DFT results

## RbBe2CrF8 (R-3)
r2SCAN+U results
electrons per atom (filled shells, Rb 4p): 6.0
band centre from the valence band top (filled shells, Rb 4p): -7.31 eV
electrons per atom (filled shells, Cr 3d): 3.8
band centre from the valence band top (filled shells, Cr 3d): -1.93 eV
electrons per atom (filled shells, F 2p): 5.6
band centre from the valence band top (filled shells, F 2p): -3.23 eV

## C₁₂H₈CdN₁₀S₂ (Aea2)
r2SCAN+rVV10 results
field gradient Vzz (Cd): -5.06 ×10²¹ V/m²
field gradient's asymmetry (Cd): 0.26
field gradient Vzz (S): 20.3 ×10²¹ V/m²
field gradient's asymmetry (S): 0.01
quadrupole coupling size (S): 34.1 MHz
highest NQR line (S): 17.0 MHz

## NiSnP₂O₈ (P2₁/m), calculated at 300 K
r2SCAN+U results
frequency below which heat is carried (50%): 58 cm-1
frequency below which heat is carried (90%): 126 cm-1

## cubic Fe(100) contact on cubic KMgF₃(100)
r2SCAN+rVV10 with HSE06 band edges results
remark: this method failed a lab check: a barrier's change between two metals on one substrate
electron barrier: 2.83 eV
hole barrier: 6.97 eV

## CuSbS₃ (Pnma)
r2SCAN+rVV10 results
density: 4.20 g/cm³
energy above competing phases: 89 meV/atom
cohesive energy: 3.43 eV/atom
states at Fermi level: 0.14 per eV per atom

## Na3Mn2HfS6 (C2/m)
DFT (r2SCAN) results
largest spin moment within a sphere: 4.06 μB

## NASICON-type LiTi₂P₃O₁₂, p-type conduction
r2SCAN + SOC results
highest power factor over relaxation time (300 K): 7.3 ×10¹⁰ W/(m K² s)
highest power factor over relaxation time (600 K): 16 ×10¹⁰ W/(m K² s)
highest power factor over relaxation time (900 K): 20 ×10¹⁰ W/(m K² s)

## AlLiK₂P₂ (Ibam)
DFT (r2SCAN) results
isochoric specific heat at 298 K: 0.772 J/(g K)

## MnIn2Se2S2 (C2), at 600 K
r2SCAN+rVV10 results
median free path (heat carriers): 36 nm
median speed (heat carriers): 1.9 km/s
median lifetime (heat carriers): 16 ps

## TlAlSiO4 (Pnma), Eu on Tl's site
r2SCAN with HSE06 band edges results
remark: further charges may be stable
zero phonon line (electron capture at charge +2): 3.29 eV
relaxation energy (electron capture at charge +2): 0.78 eV
mean phonon energy (electron capture at charge +2): 60 meV
lower bound on the Huang Rhys factor (electron capture at charge +2): 13.0
classical barrier to nonradiative capture (electron capture at charge +2): 2.01 eV
emission peak if radiative (electron capture at charge +2): 2.50 eV

## beta-Si₃N₄, uniaxially strained by +2% along [0001]
SG4 results
volume: 10.5 Å³/atom
measured: unstrained Si3N4 (P63/m): volume 10.40 Å³/atom (295 K, diffraction)

## C₁₄H₁₄N₂NiO₅S₂ (P-1)
r2SCAN+rVV10 shifted to the HSE06 gap results
refractive index at long wavelengths: 1.79
electronic permittivity: 3.19
refractive index at 589 nm: 1.83
birefringence at long wavelengths: 0.251
birefringence at 589 nm: 0.294
Abbe number: 25